## Na<sub>2</sub>BaCuV<sub>2</sub>O<sub>8</sub> in C2/c
r²SCAN+U results
modulus of the barium nuclear quadrupole coupling e²Qq/h: 66.2 MHz
position of the highest-frequency peak in the barium NQR spectrum: 33.1 MHz
electric field gradient (EFG) V<sub>zz</sub> at copper nuclei: -16.6 ×10²¹ V/m²
Cu-site field-gradient asymmetry parameter: 0.08
modulus of the copper nuclear quadrupole coupling e²Qq/h: 88.5 MHz
position of the highest-frequency peak in the copper NQR spectrum: 44.3 MHz

## Sc<sub>4</sub>SnBiO in Cmcm
r²SCAN results
electric field gradient (EFG) V<sub>zz</sub> at tin nuclei: -1.91 ×10²¹ V/m²
Sn-site field-gradient asymmetry parameter: 0.83
electric field gradient (EFG) V<sub>zz</sub> at bismuth nuclei: -4.61 ×10²¹ V/m²
Bi-site field-gradient asymmetry parameter: 0.37
modulus of the bismuth nuclear quadrupole coupling e²Qq/h: 47.1 MHz
position of the highest-frequency peak in the bismuth NQR spectrum: 7.76 MHz

## WFe<sub>3</sub>Al<sub>2</sub> in P4/mmm
r²SCAN results
incompressibility: 152 GPa

## ScPd<sub>3</sub>Zn<sub>2</sub> in Cmmm
r²SCAN results
incompressibility: 144 GPa

## Au(AsF6)2 in P-1
r²SCAN+rVV10 results
E<sub>hull</sub>: 0.0 meV/atom
cohesion energy: 3.40 eV atom⁻¹
ρ: 4.90 g/cm³
DFT+SOC formation energy: -2.025 eV atom⁻¹

## Mg4Rh2PdAg in R-3m
r²SCAN results
remark: metallic, and in good metals electrons carry most of the heat
K/G: 2.09
longitudinal wave velocity: 5.05 km/s
transverse speed of sound: 2.73 km/s
mean acoustic wave velocity: 3.05 km/s
Debye temp.: 364 K
minimum lattice thermal conductivity κ<sub>min</sub>: 0.94 W/mK

## defect chalcopyrite CoGa<sub>2</sub>S<sub>4</sub>
r²SCAN results
E<sub>hull</sub>: 0.0 meV/atom
cohesion energy: 3.92 eV atom⁻¹
ρ: 3.75 g/cm³

## NbVRuC in P-3m1
MACE-MPA-0 (machine-learned potential) results
remark: without LO-TO splitting
highest-frequency Γ mode without LO–TO splitting: 603 cm^-1

## Ga2SeTe2 in Cm
HSE results
computed E<sub>g</sub>: 1.95 eV
experimental value: Ga2SeTe2 (defect zincblende with ordered vacancy planes, F-43m): band gap 1.22 eV (optical transmission and reflectance)

## Zr<sub>2</sub>Pd<sub>2</sub>In in P4<sub>2</sub>/mnm
r²SCAN results
CIE L*: 79
CIELAB a*: -2
CIE 1976 b* coordinate: 3
C* (CIELAB color): 3

## Ti<sub>2</sub>Zn<sub>5</sub>Sn in Pbam
r²SCAN results
Sn 5p orbital occupancy per atom: 3.6
tin 5p band centre (filled states only, Fermi level at zero): -3.71 eV

## C<sub>26</sub>H<sub>46</sub>O<sub>4</sub> in P-1
r²SCAN+rVV10 results
m*<sub>DOS</sub> (electrons): 3.8 m₀
effective density of states in the conduction band at 300 K: 1.8e+20 cm^-3
ΔE to next CB: 0.76 eV
hole effective mass m<sub>p</sub>*: 15 m₀
valence band DOS mass: 9.2 m₀
effective density of states at the valence band edge at 300 K: 7e+20 cm^-3

## Cs<sub>2</sub>AgPdO<sub>4</sub> in Amm2
r²SCAN results
volume per atom: 24.1 Å^3/atom

## TiTaMnNi in F-43m, -1% biaxial strain in the (001) plane
r²SCAN+SOC results
volume per atom: 13.6 Å^3/atom

## chalcopyrite Ga<sub>0.5</sub>Al<sub>0.5</sub>As in I-42d, Ga-site vacancy (V<sub>Ga</sub>)
r²SCAN with HSE06 band edges results
zero-phonon line energy E<sub>ZPL</sub> for capture of a hole by the defect with charge -3: 1.22 eV
lattice reorganization energy λ (h⁺ capture, initial q = -3): 0.16 eV
mean phonon energy of the q → q + 1 hole-capture transition with q = -3: 28 meV
lower bound on the Huang–Rhys factor S for hole capture in charge state -3: 5.8
classical barrier ΔE<sub>b</sub> for non-radiative hole capture in the -3 charge state: 1.73 eV
vertical emission energy for radiative hole capture by the -3 state: 1.06 eV

## ordered HgS<sub>0.25</sub>Se<sub>0.75</sub> in Pmm2, substitutional P impurity at the Se site (P<sub>Se</sub>) (site 1 of 2), 1/12 substitution
r²SCAN+D4 results
substitution energy: 1.25 eV

## InGaBP<sub>3</sub> in P6<sub>3</sub>mc, (0001) plane strained biaxially by -3%, remaining dimensions unchanged
PET-OMAD-S (machine-learned potential) results
lowest optical-branch frequency at the BZ center (negative for an imaginary mode): 34.39 cm^-1

## Pb4Ti2Ta2O13 in C2221, (111) surface
r²SCAN results
γ<sub>surf</sub>: 0.88 J/m²

## zircon-type YVO<sub>4</sub>, substitutional Cl impurity at the O site (Cl<sub>O</sub>)
HSE results
remark: further charges may be stable
transition level ε(+/0) measured from the VBM: 2.90 eV
donor ionization energy (+/0): 1.67 eV

## Cr<sub>2</sub>Ru in I4/mmm
GGA-PBEsol results
incompressibility: 296 GPa

## ZnGa<sub>5</sub> in P4/mmm
r²SCAN results
small-sphere absorption in water over the 400–700 nm range: 1.8 μm²/μm³
small-sphere absorption in water over the 700–1350 nm range: 0.61 μm²/μm³

## Y<sub>5</sub>NiIn<sub>2</sub> in Pbam
r²SCAN results
enthalpy of formation: -0.43 eV atom⁻¹

## amorphous ZrO<sub>2</sub>–Al<sub>2</sub>O<sub>3</sub>–SiO<sub>2</sub> (81.3 mol% ZrO<sub>2</sub>, 9.9 mol% Al<sub>2</sub>O<sub>3</sub>, 8.8 mol% SiO<sub>2</sub>)
r²SCAN with HSE06's shift results
remark: a learned potential made the glass
computed Tauc band gap: 5.202 eV
real part of the refractive index at 633 nm: 2.077

## CrFeCoNi in Pm
r²SCAN results
total magnetic moment per atom: 0.34 Bohr magnetons per atom
experimental value: Fe0.25Co0.25Ni0.25Cr0.25 (alloy, Fm-3m): saturation moment per atom 0.24 μB (5 K, SQUID magnetometry)